Simulation summary

formula; space group; case; measured; theory; remark; theoretical bandgap energy [eV]
copper bismuth titanium sulfide CuBiTiS4; No. 74; at the lattice parameters of CuBiHfS4; -; hybrid DFT (HSE06); -; 0.70
magnesium chromium vanadium sulfide Mg2CrV3S8; No. 166; -; -; hybrid DFT (HSE06); -; 1.91
ordered Mg0.25Zn0.75Se0.5Te0.5; No. 156; -; -; PBEsol+D3; -; 0.40
thallium uranium oxide Tl4UO5; No. 87; -; -; hybrid DFT (HSE06); -; 2.48
Rb2TiF5; Immm; (010) surface, 15.8 Å film; -; DFT (r2SCAN); doubtful; 0.00
BaICl; No. 62; -; -; hybrid DFT (HSE06); -; 5.45
KBaScMoO6; No. 129; -; -; TASK; -; 2.44
orthorhombic perovskite MgGeO3; -; -; MgGeO3 (Pbca): optical gap = 5.68 eV (polycrystal, 295 K, diffuse reflectance); DD-RSH-CAM with spin-orbit coupling; -; 6.47
rubidium indium thallium selenide RbIn2TlSe4; No. 187; ε_biax = +2% in the (10-10) plane; -; hybrid DFT (HSE06); -; 1.38
scandium yttrium nitride Sc3Y2N5; No. 71; -; -; HSEsol; -; 0.83
sodium lithium gallium antimonide NaLi2GaSb2; No. 26; -; -; hybrid DFT (HSE06); -; 0.38
scandium neptunium nitride Sc5NpN6; No. 12; -; -; hybrid DFT (HSE06); -; 0.00